First-principles data

At the DFT (r2SCAN) level, K3NaTh2O6 (C2/c) shows a bulk elastic modulus of 63 GPa.
According to DFT (r2SCAN), KCuHfSe₃ (Pnma, No. 62) has a bulk elastic modulus of 36 GPa.
At the hybrid DFT (HSE06) level, Nb₂Ti₂GeSi (P4mm, No. 99) shows a bulk elastic modulus of 176 GPa.
In experiments on GdAlO3 (Pnma), the bulk modulus is 203 GPa (perovskite, isotropic aggregate). According to r2SCAN+D3, GdAlO₃ perovskite (Pnma, No. 62) has a bulk elastic modulus of 208 GPa.
According to DFT (r2SCAN), Cu₃Ti₄TaO₁₂ (P6₃/mcm, No. 193) has a bulk elastic modulus of 132 GPa.
At the DFT (r2SCAN) level, Ru₂CoSi (F4̄3m, No. 216) (lattice fixed to that of Fe₂CoSi) shows a bulk elastic modulus of 476 GPa.
In experiments on CaMnO3 (Pnma), the bulk modulus is 154.4 GPa (orthorhombic perovskite, powder, energy-dispersive XRD under pressure). According to r2SCAN+U, CaMnO₃ (Pnma, No. 62) has a bulk elastic modulus of 194 GPa.
According to DFT (r2SCAN), ScNiBC (P4/nmm) has a bulk elastic modulus of 187 GPa.